Calculated properties

Ag₃TaS₄ (#215), point defect Agᵢ by r2SCAN+rVV10 with HSE06 band edges (remark: further charges may be stable) -> zero-phonon line for hole capture in charge state 0 1.83 eV, E_rel (h⁺ capture at q = 0) 0.07 eV, vertical emission energy for radiative hole capture by the 0 state 1.76 eV, emission linewidth at 300 K for hole capture by the 0 charge state 0.15 eV
CaAgPO₄ (#63) by r2SCAN with spin–orbit coupling -> SOC-corrected r2SCAN band gap 2.51 eV
C₁₆H₈S₃ (#31) by r2SCAN+rVV10 shifted to the HSE06 gap -> n∞ 2.11, optical permittivity ε_opt 4.46, RI at 589 nm 2.27, Δn (long-wavelength limit) 0.716, birefringence Δn at 589 nm 0.927, Abbe coefficient 7.7
Pd₂B contact on β-Ga₂O₃(100) by r²SCAN -> specific interfacial energy 1.43 J m⁻²
Y2NiZn, (110) film, about 10 Å thick, with Sc for the outermost Y by r²SCAN -> density of states within about 0.2 eV of the Fermi energy 0.777 states/eV per atom
C18H20CuN2O4 (P-1) by HSE06 -> size of the largest magnetic moment inside any copper atomic sphere 0.71 μ_B
RbCoTiSe₃ (#11) by HSE06 -> calculated VBM–CBM gap 0.8 eV
Rb₃SrCa₂Cl₉ (#164) by r2SCAN+rVV10 -> average Bader charge of Rb 0.91 e, average Bader charge of Sr 1.60 e, average Bader charge of Ca 1.58 e, average Bader charge of Cl -0.83 e
Ca₃PdZn₈ (#166) by r²SCAN -> R(450 nm) 66 %, R(550 nm) 75 %, R(633 nm) 74 %, R(650 nm) 73 %
CaCd₃Br₈ (#166) by r2SCAN+rVV10 -> E_form -1.4 eV atom⁻¹
CaPt₃Al₅ (#62) by r²SCAN -> electronic DOS at the Fermi energy 0.32 per eV per atom
Na₂Ga₂GeSe₆ (#43) by r2SCAN+rVV10 -> Se 4p orbital occupancy per atom 4.6, occupied Se 4p band centre relative to the VBM -1.86 eV
ZnGa₂SnN₄ (#121) by LDA -> calculated VBM–CBM gap 0.7 eV
CaCdYZn (#99) by r²SCAN -> basal-plane ρλ 11.72 10⁻¹⁶ Ω m², out-of-plane (c-axis) ρλ product 24.67 10⁻¹⁶ Ω m²
Ti₄GaSn (#187), (11-20) surface, 4.6 Å thick film by PBEsol -> γ_surf 1.7 J m⁻²
rock-salt BaS (Fm-3m) by HSE06 -> calculated VBM–CBM gap 3.1 eV; vs lab value: band gap 3.8 eV (rock salt, indirect)
olivine Mg₂SiO₄ by r²SCAN (remark: without LO-TO splitting) -> highest optical phonon frequency at Γ 987 1/cm; vs lab value: highest zone-centre phonon 975 cm⁻¹ (293 K, polarized Raman spectroscopy)
La₇S (#63) by r²SCAN -> worst-axis ρ0λ 34.6 ×10⁻¹⁶ Ω m², degree of transport spin polarisation 5 %
Ac₂CdZrO₆ (#14) by r²SCAN -> Vzz(Cd) -1.24 ×10²¹ V/m², EFG asymmetry (Cd) 0.91, Vzz(Ac) -27.0 ×10²¹ V/m², EFG asymmetry (Ac) 0.19, Vzz(Zr) 1.97 ×10²¹ V/m², EFG asymmetry (Zr) 0.63
CuAl2-type Zr₂Ni by B3LYP -> volume 19 Å3/atom; vs lab value: volume 18.47 Å³/atom (diffraction)
Fe3Al7N10 (R3m), (0001) surface by r²SCAN (remark: may be polar) -> γ_surf 1.6 J m⁻²
SnGe₆C (#8) by PBEsol -> volume 21 Å3/atom
largely disordered CdTa on amorphous ZrO2 with 7 O/nm² between them by r²SCAN (remark: a learned potential made the glass; this method failed its lab check) -> effective work function 4.127 eV
Sn₂LaTaO₆ (#148) by HSE06 -> calculated VBM–CBM gap 3.5 eV
TeO₂ (#26), electrons by HSE06 with spin–orbit coupling -> maximum power factor per unit relaxation time (PF/τ) at 300 K 14 ×10¹⁰ W/(m K² s), maximum power factor per unit relaxation time (PF/τ) at 600 K 34 ×10¹⁰ W/(m K² s), maximum power factor per unit relaxation time (PF/τ) at 900 K 53 ×10¹⁰ W/(m K² s)
C14H20CoSi2 (P21) by r2SCAN+rVV10 -> average Bader charge of Co 0.79 e, average Bader charge of Si 2.19 e, average Bader charge of C -0.43 e, average Bader charge of H 0.04 e
HfZn₂Si (#123) by PBEsol -> c13 81.80 GPa, c33 182.0 GPa, c44 75.17 GPa, direction-averaged ωp 6.283 eV, bare in-plane plasma frequency ωp,ab 6.572 eV, intraband plasma frequency ωp (E ∥ c) 5.661 eV
Ta6MnRu (I4/mmm) by r²SCAN -> avg. Bader vol. (Ta) 16.4 Å³, avg. Bader vol. (Mn) 14.2 Å³, avg. Bader vol. (Ru) 19.4 Å³
EuYRh₆B₄ (#47), neutral point defect V_Y by r²SCAN -> change in total supercell magnetisation on introducing a vacancy 0.00 μ_B
cubic ZnTe, temperature: 300 by Boltzmann equation in r2SCAN+rVV10 -> κl,avg (300 K, phonon BTE, r2SCAN) 20.56 W/m-K, minimum over directions of the lattice thermal conductivity κl at 300 K from r2SCAN Boltzmann transport 20.56 W/m-K, lattice thermal conductivity anisotropy ratio κ_max/κ_min at 300 K (BTE, r2SCAN) 1.00, mean fractional phonon linewidth ⟨Γ/ω⟩ at T = 300 K from vdW-corrected r²SCAN 1.1 %, wave-like tunneling fraction of the lattice thermal conductivity at 300 K from the Boltzmann transport equation with r2SCAN 0.71 %; vs lab value: thermal conductivity 0.18 W/(cm K) (cubic, 300 K)
La2HfO5 (C2/c), electrons by HSE06 with spin–orbit coupling -> S at carrier concentration 1e+18 cm⁻³ and T = 900 K -608 μV K⁻¹, S at carrier concentration 1e+19 cm⁻³ and T = 900 K -410 μV K⁻¹, S at carrier concentration 1e+20 cm⁻³ and T = 900 K -220 μV K⁻¹, S at carrier concentration 1e+21 cm⁻³ and T = 900 K -80 μV K⁻¹
Sr3Mg2Cu2As4 (P-3m1), Fe on Mg's site by r2SCAN with HSE06 band edges -> zero-phonon line for hole capture in charge state -1 0.55 eV, E_rel (h⁺ capture at q = -1) 0.32 eV, average phonon energy ⟨ħω⟩ for hole trapping at a defect of charge -1 13 meV, Huang–Rhys factor S (lower bound, hole capture, q = -1) 25.1, classical hole capture barrier from the configuration coordinate diagram (initial charge -1) 0.04 eV